DFT results

- Rb5Cl4I (1 1 0) (C2/m, no. 12), 13.4 Å film: hybrid DFT (HSE06) E_vac − E_CBM 1.29 eV
- Cd4SnSe3Te2 (R3m, no. 160): DFT (PBEsol) lowest optical-branch frequency at the BZ center (negative for an imaginary mode) 36.39 1/cm
- NiRh2Cu (P4mm, no. 99): DFT (r2SCAN) saturation magnetisation μ_0M_s 0.30 T, spin polarization of the density of states at the Fermi level 8 %
- LuFe2O4 (C2/m, no. 12): r2SCAN+U bulk modulus K 168 GPa [measured: bulk modulus 132 GPa (powder, 298 K, synchrotron XRD in a diamond anvil cell)]
- Fe6Pd12Zn (R-3): DFT (r2SCAN) electric field gradient Vzz at Fe -1.15 ×10²¹ V/m², asymmetry parameter of the electric field gradient at Fe 0.40, electric field gradient Vzz at Zn 0.59 ×10²¹ V/m², asymmetry parameter of the electric field gradient at Zn 0.00, magnitude of the Zn quadrupole coupling constant 1.74 MHz, highest NQR transition frequency for Zn 0.522 MHz
- Ba4Mg2B3C9O15N9 (R3, no. 146), gap: HSE06, wavelength: 589, thickness: 500: an independent-particle absorption spectrum (r2SCAN, shifted to HSE06's gap) calculated blueshift of the optical absorption onset from the electronic band gap 0.04 eV, refractive index at a wavelength of 589 nm 1.83, birefringence value (Δn) at λ = 589 nm 0.285
- Ba2In7Si (P-4m2): DFT (r2SCAN) mean Ba Bader volume 29.9 Å^3, mean In Bader volume 29.4 Å^3, mean Si Bader volume 28.4 Å^3
- C12H30IN6NaO6 (R-3, no. 148): r2SCAN+rVV10 shifted to the HSE06 gap refractive index n (λ → ∞) 1.63, electronic part of the relative permittivity (εel) 2.66, refractive index at a wavelength of 589 nm 1.65, Δn (long-wavelength limit) 0.005, birefringence value (Δn) at λ = 589 nm 0.005, Abbe's number 47